Task: estimate the PET-OMat-S (machine-learned potential) result for Ti6Mn3TlSn2 (space group Cmmm).
Answer: volume 16.6 Å³/atom

Task: estimate the r2SCAN+rVV10 result for RbSbH2Br8 (space group P-1).
Answer: mean Bader charge (Rb) 0.88 e, mean Bader charge (Sb) 1.85 e, mean Bader charge (H) 0.21 e and mean Bader charge (Br) -0.39 e

Q: What does GGA-PBEsol give for Y4Rh3Pt intermetallic (space group P4/mmm) ((110) in-plane biaxial strain of +1%) (remark: doubtful)?
A: The energy relative to the unstrained cell is 1.623 meV/atom.

Task: estimate the r2SCAN+rVV10 result for Ba2CaP2 (space group P21/c) (at 300 K).
Answer: lattice thermal conductivity (a) 0.93 W/(m K), lattice thermal conductivity (b) 1.1 W/(m K) and lattice thermal conductivity (c) 1.1 W/(m K)

Task: estimate the GGA-PBEsol result for titanium indium lead nitride (Ti4InPbN2) (space group P-6m2) ((0001) in-plane biaxial strain of -1.2%).
Answer: density of states within about 0.2 eV of the Fermi level 0.687 states/eV per atom, energy relative to the unstrained cell 4.109 meV/atom and mean in-plane stress, positive in tension -3.153 GPa

Task: estimate the r2SCAN+rVV10 with HSE06 band edges result for a vertical PtTeS/MoSe2 heterostructure of monolayers (remark: this method failed a lab check: barrier for holes).
Answer: hole barrier from the lower sheet into the upper 0.680 eV

Task: estimate the LDA result for Ba2Ca2SiGeS8 (space group Pm) (remark: doubtful: it includes the strain energy of another functional's geometry).
Answer: energy of formation -1.62 eV/atom

Task: estimate the r2SCAN+rVV10 result for palladium gold telluride (Pd3AuTe6) (space group R3).
Answer: plasma frequency 3.57 eV, rms Fermi velocity 4.98 ×10⁵ m/s, resistivity times mean free path 20.7 ×10⁻¹⁶ Ω m², lowest plasma frequency 3.42 eV, highest plasma frequency 3.64 eV and resistivity times mean free path along best axis 19.8 ×10⁻¹⁶ Ω m²

Task: estimate the r2SCAN+U result for NaV(AsO4)(CO3) (space group P21).
Answer: energy above hull 80 meV/atom and density 2.97 g/cm³

Q: What does r²SCAN give for CaAlAsO (space group P63mc)?
A: The electron Frohlich coupling is 1.07, the electron polaron binding is 50 meV, the electron polaron mass is 0.42 m_e, the hole Frohlich coupling is 1.29, the hole polaron binding is 61 meV and the hole polaron mass is 0.98 m_e.

Q: What does SevenNet-l3i5 (machine-learned potential) give for CrPt7 intermetallic (space group I4/mmm)?
A: The volume is 15.4 Å³/atom.

Task: estimate the r²SCAN result for the (001) surface of In3Se2S2 (space group C2/m) (19.9 Å film).
Answer: surface energy 0.26 J/m2

Q: What does r2SCAN+U give for γ-lithium iron(III) oxide?
A: The nearest neighbours (Fe–O) is 2.02 Å and the nearest neighbours (Li–O) is 2.03 Å.

Q: What does r²SCAN give for Ba2NiRh2 (space group Immm)?
A: The quadrupole coupling size (Ni) is 12.4 MHz, the highest NQR line (Ni) is 6.92 MHz, the field gradient Vzz (Rh) is -0.83 ×10²¹ V/m² and the field gradient's asymmetry (Rh) is 0.59.

Task: estimate the LAK result for Mo3Cr intermetallic (space group Pm-3n).
Answer: density of states within about 0.2 eV of the Fermi level 0.516 states/eV per atom

Q: What does r2SCAN+rVV10 with HSE06 band edges give for C at the P position in Ca6Bi2AsP (space group P21/c) (remark: further charges may be stable)?
A: The transition level above valence band (0/-1) is 0.62 eV and the transition level below conduction band (0/-1) is 0.75 eV.

Task: estimate the r²SCAN result for lanthanum nickel copper silicide (La2Ni3CuSi4) (space group P-4m2).
Answer: states at the Fermi level 0.45 per eV per atom

Q: What does HSEsol give for Zr2MoAu intermetallic (space group P4/mmm)?
A: The calculated band gap is 0.00 eV.

Q: What does r²SCAN give for titanium tungsten boride (Ti3WB4) (space group Pm)?
A: The resistivity times mean free path along worst axis is 25.2 ×10⁻¹⁶ Ω m².

Task: estimate the r²SCAN result for calcium ruthenium iridium oxide (Ca2RuIrO6) (space group P21/c).
Answer: shear modulus 79 GPa and Young's modulus 209 GPa

Task: estimate the r2SCAN+rVV10 result for zinc chromium telluride (ZnCr2Te4) (space group Fd-3m) (absolute temperature 300 K).
Answer: frequency below which heat is carried (50%) 38 cm-1 and frequency below which heat is carried (90%) 79 cm-1

Q: What does r2SCAN+rVV10 give for PaHfTc2 (space group Fm-3m)?
A: The density is 13.58 g/cm³, the energy above competing phases is 75 meV/atom, the cohesive energy is 7.09 eV/atom and the states at Fermi level is 0.63 per eV per atom.

Q: What does rVV10 give for titanium manganese sulfide (Ti2MnS6) (space group C2/m)?
A: The volume is 19.1 Å³/atom.

Q: What does WC give for gallium aluminum nitride (Ga3AlN4) (space group I-42m) ((001) in-plane biaxial strain of +2.4%)?
A: The calculated smallest direct gap is 2.023 eV.
Experimentally, Ga3AlN4 (alloy, P63mc) has a band gap of 3.95 eV (film, 106 nm, 300 K, spectroscopic ellipsometry).

Task: estimate the HSE result for the (11-2) facet of copper gallium aluminum selenide (Cu3GaAl2Se6) (space group C2) (top layer 3 Se, then 3 Al, 3 Se and Ga2Al, from the bulk band edges).
Answer: surface electron affinity 3.99 eV

Task: estimate the r²SCAN result for indium plutonium fluoride (InPu2F8) (space group Cm).
Answer: calculated band gap 0.00 eV

Task: estimate the r²SCAN result for Ho2MgGe2 (space group P4/mbm).
Answer: field gradient Vzz (Mg) -0.37 ×10²¹ V/m², field gradient's asymmetry (Mg) 0.00, quadrupole coupling size (Mg) 1.77 MHz, highest NQR line (Mg) 0.530 MHz, field gradient Vzz (Ge) 9.72 ×10²¹ V/m² and field gradient's asymmetry (Ge) 0.80

Q: What does r2SCAN and r2SCAN+rVV10 give for SrAg2SiSe4 (space group I222)?
A: The largest Pockels coefficient is 2.39 pm/V, the largest n3r is 41.9 pm/V and the largest n3r over the permittivity along the field is 3.03 pm/V.

Task: estimate the r2SCAN + spin-orbit coupling result for NiPdPtAl intermetallic (space group Pmmm).
Answer: orbital moments (spins along c, Pt) 0.027 μB and orbital moments (spins along b, Pd) 0.006 μB

Task: estimate the HSE result for a pair made of Hf at the Zr position and Ti at the Zr position in monoclinic zirconia (space group P21/c) (remark: shallow levels aren't counted).
Answer: highest stable charge 1 e and lowest stable charge -2 e

Q: What does r²SCAN give for Mg9Ag6Sb8 (space group F-43m)?
A: The volume is 25.7 Å³/atom.

Q: What does r²SCAN give for Ba3Rh2Ga9 (space group Immm)?
A: The nearest neighbours (Rh–Ga) is 2.48 Å, the nearest neighbours (Ga–Ga) is 2.68 Å and the nearest neighbours (Ba–Ga) is 3.33 Å.